titanium molybdenum carbide (Ti<sub>7</sub>MoC<sub>4</sub>) (space group R3m, No. 160), neutral titanium vacancy (site 2 of 3), 24-atom cell
functional: LDA
near-Fermi-level density of states (DOS, window half-width ≈ 0.4 eV): 0.607 states/eV per atom

Au6Sn5 (space group C2/c), +0.75% biaxial strain in the (001) plane
functional: AM05
near-Fermi-level density of states (DOS, window half-width ≈ 0.4 eV): 0.382 states/eV per atom

WPd<sub>4</sub> intermetallic (space group I4/m, No. 87)
functional: PBEsol
near-Fermi-level density of states (DOS, window half-width ≈ 0.4 eV): 0.693 states/eV per atom

platinum nickel arsenide (Pt<sub>5</sub>NiAs) (space group Pmmm, No. 47), tin-for-arsenic substitution, 1 in 4
functional: HSE06
near-Fermi-level density of states (DOS, window half-width ≈ 0.4 eV): 0.368 states/eV per atom
total spin moment per cell: 0.000 μB
maximum atom-resolved spin moment: 1.602 μB

lanthanum yttrium bismuth antimonide (La<sub>3</sub>Y<sub>2</sub>Bi<sub>4</sub>Sb) (space group Imm2, No. 44)
functional: vdW-DF-C09
near-Fermi-level density of states (DOS, window half-width ≈ 0.4 eV): 0.202 states/eV per atom

ordered Fe<sub>2</sub>CoSi<sub>0.25</sub>Ge<sub>0.75</sub> (space group P-43m, No. 215)
functional: HSE06
near-Fermi-level density of states (DOS, window half-width ≈ 0.4 eV): 0.475 states/eV per atom
spin polarization near E<sub>F</sub>: -53.76 %
maximum atom-resolved spin moment: 3.240 μB

η-Mn<sub>3</sub>N<sub>2</sub> (space group I4/mmm, No. 139), -1.5% biaxial strain in the (001) plane
functional: r²SCAN
near-Fermi-level density of states (DOS, window half-width ≈ 0.4 eV): 0.336 states/eV per atom
highest phonon frequency at q = 0 for the cell used in the calculation: 618.6 1/cm
maximum atom-resolved spin moment: 3.451 μB
energy relative to the unstrained structure: 4.918 meV/atom
lab value: unstrained Mn3N2 (I4/mmm): ordered moment 3.4 μB (for Mn, 11 K, neutron powder diffraction)

L12-ordered CoPt<sub>3</sub>, manganese-for-cobalt substitution, 1 in 8
functional: r²SCAN
near-Fermi-level density of states (DOS, window half-width ≈ 0.4 eV): 0.774 states/eV per atom
spin polarization near E<sub>F</sub>: -14.40 %
total spin moment per cell: 24.8 μB
maximum atom-resolved spin moment: 4.131 μB